First-principles data

rVV10 predicts that triclinic C6H5BrN2 (P-1, #2) (remark: doubtful) has a mean electron mass of 5.62 electron masses.
DFT (r2SCAN) predicts that triclinic ZnGa3AsTe4 (P1, #1) has a mean electron mass of 0.13 electron masses.
DFT (r2SCAN) gives Li2LaAlH8 (P-1) a mean electron mass of 0.56 electron masses.
r2SCAN+rVV10 gives orthorhombic Cs2HfTe3 (Cmcm, #63) a mean electron mass of 0.50 electron masses.
DFT (r2SCAN) gives triclinic BaSr2Pb3Se5S (P1, #1) a mean electron mass of 0.26 electron masses.
DFT (r2SCAN) gives ScGa5N6 (Cm) a mean electron mass of 0.22 electron masses.
HSE06 with spin-orbit coupling where it matters, over all directions gives monoclinic MgCdZn2Te4 (Pm, #6) (carriers: both) a mean electron mass of 0.14 electron masses.
r2SCAN+rVV10 predicts that monoclinic Tl2TcI2Br4 (C2/m, #12) has a mean electron mass of 1.80 electron masses.
r2SCAN+U predicts that Ca3Fe2Hf2SiO12 (I41/acd) has a mean electron mass of 46.00 electron masses.
r2SCAN+rVV10 predicts that orthorhombic BaHgSe2 (Pmc2_1, #26) has a mean electron mass of 0.36 electron masses.
r2SCAN+rVV10 gives SrCd3Br8 (R-3m) a mean electron mass of 0.33 electron masses.
DFT (r2SCAN) gives monoclinic Ca3P2F (C2/c, #15) a mean electron mass of 1.30 electron masses.
DFT (PBEsol) predicts that tetragonal La2MoO6 (I-42m, #121) (at 6 GPa) (remark: doubtful) has a mean electron mass of 1.15 electron masses.
r2SCAN+U+rVV10 gives FeIn2Cl8 (C2/m) a mean electron mass of 0.75 electron masses.
r2SCAN+rVV10 gives rhombohedral TlRuCl6 (R-3m, #166) a mean electron mass of 7.80 electron masses.
rev-vdW-DF2 gives AlSbSiS (P3m1) (remark: doubtful) a mean electron mass of 0.22 electron masses.
r2SCAN+D3(BJ)-ATM predicts that orthorhombic ScGaO3 (Pcca, #54) has a mean electron mass of 0.48 electron masses.
r2SCAN+U predicts that monoclinic SrCa3V4O12 (Pm, #6) has a mean electron mass of 1.00 electron masses.
SG4 predicts that sphalerite zinc telluride (+1.12% shear strain between [110] and [001]) has a mean electron mass of 0.09 electron masses. When unstrained ZnTe (F-43m) is measured, the electron mass is 0.13 m_e.
r2SCAN+rVV10 gives monoclinic Tl2Ac2PaS6 (C2/m, #12) a mean electron mass of 2.70 electron masses.
DFT (PBEsol) predicts that tetragonal CdHgZn2Te4 (I-4, #82) has a mean electron mass of 0.04 electron masses.
DFT-LDA predicts that triclinic C10H10Au2Cl2N2Se2 (P-1, #2) (remark: doubtful) has a mean electron mass of 5.16 electron masses.
r2SCAN+rVV10 gives triclinic CsPuSiS4 (P-1, #2) a mean electron mass of 9.40 electron masses.
DFT (r2SCAN) predicts that orthorhombic CaCuPuS3 (Cmcm, #63) has a mean electron mass of 5.60 electron masses.
DFT (r2SCAN) gives orthorhombic BaAg2SiS4 (I222, #23) a mean electron mass of 0.30 electron masses.
DFT (r2SCAN) gives beta-BaHf(PO4)2 a mean electron mass of 0.80 electron masses.
DFT (r2SCAN) predicts that trigonal NaAgPtBr6 (P312, #149) has a mean electron mass of 1.53 electron masses.
DFT (PBEsol) predicts that Sr2NbN3 (C2/c) (-1% biaxial strain in the (001) plane) (remark: doubtful) has a mean electron mass of 0.91 electron masses.
r2SCAN+rVV10 predicts that CsAuI2Br2 (P21/c) has a mean electron mass of 2.60 electron masses.
r2SCAN+rVV10 predicts that Cs3Pa2UAs6 (C2/m) has a mean electron mass of 16.00 electron masses.
r2SCAN+rVV10 gives C10H12I2N2 (P-1) a mean electron mass of 6.00 electron masses.
r2SCAN+rVV10 predicts that orthorhombic ErCo(CN)6·4H2O (Cmcm, #63) has a mean electron mass of 23.00 electron masses.